{"formula": "ordered Cd0.8Zn0.2Te", "sg": "I-4", "xc": "DFT (LDA)", "remark": "doubtful: it includes the strain energy of another functional's geometry", "formation energy per atom [eV per atom]": -0.4}
{"formula": "Bi2O3", "sg": "P-421c", "case": "N on O's site, site 4d at 0 0.5 0.4", "xc": "r2SCAN with HSE06 band edges", "number of unpaired electrons in the +2 charge state": 1, "number of unpaired electrons in the +1 charge state": 0.00, "number of unpaired electrons in the -1 charge state": 0.00}
{"formula": "KAuTe", "sg": "Pmma", "xc": "r2SCAN+rVV10", "average volume per atom [Å^3/atom]": 33, "measured": "KAuTe (P63/mmc): volume 30.36 Å³/atom (diffraction)"}
{"formula": "La-Pr-Pd-Cu compound LaPr3PdCu3", "sg": "Pmm2", "xc": "DFT (r2SCAN)", "formation energy per atom [eV per atom]": -0.3}
{"formula": "Mg2ZnCd3Se3Te3", "sg": "Cm", "xc": "r2SCAN+rVV10", "remark": "doubtful: it includes the strain energy of another functional's geometry", "formation energy per atom [eV per atom]": -0.8}
{"formula": "Y-Mg-Ag compound YMgAg", "sg": "Pnma", "xc": "DFT (r2SCAN)", "reflectance at 450 nm [%]": 53, "reflectance at 550 nm [%]": 64, "reflectance at 633 nm [%]": 70, "reflectance at 650 nm [%]": 70}
{"formula": "BaCdOSe", "sg": "P63mc", "xc": "DFT (PBEsol)", "hole eff. mass (directional harmonic avg.) [m_0]": 0.405, "G_Hill [GPa]": 20.65, "Hill Young's modulus E_H [GPa]": 54.59, "C11 [GPa]": 88.90, "C12 [GPa]": 48.62}
{"formula": "KSrCuBr5", "sg": "C2/c", "xc": "r2SCAN+U+rVV10", "EFG tensor eigenvalue V_zz for K [×10²¹ V/m²]": 1.66, "(V_xx − V_yy)/V_zz at the K site": 0.96, "K quadrupolar coupling magnitude [MHz]": 2.42, "highest ν_NQR(K) [MHz]": 1.39, "EFG tensor eigenvalue V_zz for Sr [×10²¹ V/m²]": -4.67, "(V_xx − V_yy)/V_zz at the Sr site": 0.47}
{"formula": "Ru2Si on Si(111), with segregated Hf", "xc": "r2SCAN with HSE06 band edges", "remark": "this method failed its lab check", "Schottky barrier height for electrons [eV]": 0.50, "Schottky barrier height for holes [eV]": 0.62}
{"formula": "CaMgGe (calcium magnesium germanide)", "sg": "P-62m", "xc": "PBE0", "remark": "doubtful: the run may have ended in a false, metastable or unconverged electronic or spin state", "calculated smallest direct gap [eV]": 0.256, "median of the optical transition energies [eV]": 2.559}
{"formula": "ordered MgIn0.8Al0.2", "sg": "P4/mmm", "xc": "DFT (r2SCAN)", "In 5s PDOS at E_F (states/eV/In atom)": 0.12, "In 5p PDOS at E_F (states/eV/In atom)": 0.42, "Al 3p PDOS at E_F (states/eV/Al atom)": 0.41}
{"formula": "CuAu2InO6 (copper gold indium oxide)", "sg": "C2/c", "xc": "r2SCAN+rVV10", "conduction-band effective mass [m_0]": 1.70}
{"formula": "LiFeCr4O8 (lithium iron chromium oxide)", "sg": "F-43m", "case": "for T = 600 K", "xc": "r2SCAN+U", "phonon frequency below which 50% of the heat is carried for a grain size of 100 nm [cm⁻¹]": 113, "phonon frequency below which 90% of the heat is carried for a grain size of 100 nm [cm⁻¹]": 249}
{"formula": "wurtzite mercury(II) telluride", "xc": "Stillinger-Weber (force field)", "G_Hill [GPa]": 14.44, "Hill Young's modulus E_H [GPa]": 38.89, "C11 [GPa]": 62.67, "C12 [GPa]": 33.64, "C13 [GPa]": 30.61, "C33 [GPa]": 65.70, "measured": "HgTe (F-43m): shear modulus 14.6 GPa (290 K, Hill average from single-crystal stiffnesses), Young's modulus 39.4 GPa (290 K, Hill average from single-crystal stiffnesses)"}
{"formula": "ordered MgSe0.5S0.5", "sg": "P-4m2", "case": "temperature: 300", "xc": "hybrid DFT (HSE06)", "HSE06 lattice thermal conductivity κ_lat in the c direction at 300 K from the phonon Boltzmann equation [W m-1 K-1]": 17.38}
{"formula": "Rh3Si4 (rhodium silicide)", "sg": "Pnma", "case": "neutral Rh vacancy defect (v_Rh), Wyckoff 4c, x = 0.18, y = 0.25, z = 0.01, rhodium-rich", "xc": "DFT (r2SCAN)", "formation energy of the unrelaxed defect [eV]": 3.91, "change in net magnetic moment [μB]": 0.0}
{"formula": "Y3NiAlSe7 (yttrium nickel aluminum selenide)", "sg": "P63", "case": "double counting: fixed, bands: r2scan, kelvin: 600", "xc": "r2SCAN+DMFT at 600 K with a fixed double counting", "share of the density of states projected onto magnetic ions at the poorer gap edge in dynamical mean-field theory (0 if there is no gap or a wide band sets it) [%]": 25}
{"formula": "ordered Cs0.5K0.5CdP", "sg": "P-3m1", "xc": "DFT (PBEsol)", "remark": "without LO-TO splitting", "highest phonon wavenumber at q = 0 (without LO–TO splitting) [cm⁻¹]": 275}
{"formula": "LaIrGaN (lanthanum iridium gallium nitride)", "sg": "P4/nmm", "xc": "DFT (r2SCAN)", "Im ε_inter at ħω = 0.5 eV": 116, "Im ε_inter at ħω = 0.75 eV": 30, "Im ε_inter at ħω = 1 eV": 9.6, "Im ε_inter at ħω = 1.25 eV": 4.9, "Im ε_inter at ħω = 1.5 eV": 3.2, "Im ε_inter at ħω = 2 eV": 5.0}
{"formula": "La-Pt-Zn compound La2Pt3Zn2", "sg": "Cmcm", "xc": "DFT (r2SCAN)", "unscreened free-electron (Drude) plasma energy [eV]": 2.96, "smallest eigenvalue of the unscreened plasma frequency tensor [eV]": 2.84, "ħω of the lowest plasmon [eV]": 12.67, "plasmonic figure of merit −ε′/ε″ at 633 nm": 0.17, "solar absorptivity of the opaque material [%]": 43, "luminous transmittance T_lum for a 10 nm thin film [%]": 30}
{"formula": "Cs3Tb2YTe6 (cesium terbium yttrium telluride)", "sg": "C2/m", "xc": "r2SCAN+rVV10 shifted to the HSE06 gap", "refractive index along c* at a wavelength of 589 nm": 2.61, "refractive index n_a at 589 nm": 2.82, "n (E ∥ b, λ = 589 nm)": 2.82}
{"formula": "Hf2ZrGa4", "sg": "I4/mmm", "xc": "DFT (r2SCAN)", "free-carrier plasma frequency [eV]": 4.27, "√⟨v_F²⟩ [×10⁵ m/s]": 5.11, "ρ·λ [×10⁻¹⁶ Ω m²]": 14.5, "ω_p,min [eV]": 3.76, "ω_p,max [eV]": 5.15, "ρλ product along the best axis [×10⁻¹⁶ Ω m²]": 10.8}
{"formula": "KPo4Te3", "sg": "Pm-3m", "xc": "DFT (PBEsol)", "crystal density [g/cm³]": 7.57, "formation energy ΔE_cp relative to the most competing phases [meV per atom]": 48, "total DOS at the Fermi energy [per eV per atom]": 0.48}
{"formula": "C10H17NO5S", "sg": "P-1", "xc": "r2SCAN+rVV10", "average volume per atom [Å^3/atom]": 8}
{"formula": "Y2Pt3AgGe4 (yttrium platinum silver germanide)", "sg": "P-4m2", "xc": "DFT (r2SCAN)", "shear modulus μ [GPa]": 32.6, "Young's modulus [GPa]": 90.4, "transverse contraction ratio": 0.39, "crystal density [g/cm³]": 10.3, "bulk modulus B [GPa]": 133, "universal anisotropy index A^U": 0.57}
{"formula": "TiPdGe (titanium palladium germanide)", "sg": "Pnma", "case": "CB electrons", "xc": "HSE06+SOC", "peak thermoelectric power factor per relaxation time at 300 K [×10¹⁰ W/(m K² s)]": 5.6, "peak thermoelectric power factor per relaxation time at 600 K [×10¹⁰ W/(m K² s)]": 12, "peak thermoelectric power factor per relaxation time at 900 K [×10¹⁰ W/(m K² s)]": 13}
{"formula": "G-phase MnAl12", "xc": "DFT (r2SCAN)", "shear modulus μ [GPa]": 66, "Young's modulus [GPa]": 156}
{"formula": "orthorhombic Sb2Se3(101) on β-BaCu4S3(011)", "xc": "r2SCAN+rVV10 with HSE06 band edges", "barrier height for holes going from Sb2Se3 to BaCu4S3 [eV]": -0.89, "barrier height for electrons going from BaCu4S3 to Sb2Se3 [eV]": -0.42}
{"formula": "V-W-Mn-Co compound VWMnCo9", "sg": "R3m", "xc": "DFT (r2SCAN)", "n(Co 3d) per atom summed over filled states": 7.8, "centroid of the occupied Co 3d PDOS (E_F = 0) [eV]": -2.46}
{"formula": "Rb2MnCl2F2", "sg": "I4/mmm", "xc": "r2SCAN+U", "formation energy per atom [eV per atom]": -2.5}
{"formula": "Li2PuAlH8 (lithium plutonium aluminum hydride)", "sg": "P-1", "xc": "DFT (r2SCAN)", "formation energy per atom [eV per atom]": -0.3}
{"formula": "Mo3N2 (molybdenum nitride)", "sg": "R-3m", "case": "(10-11) face, 9.8 Å thick", "xc": "hybrid DFT (HSE06)", "electronic DOS in a window of about ±0.2 eV centered on the Fermi energy [states/eV per atom]": 0.414}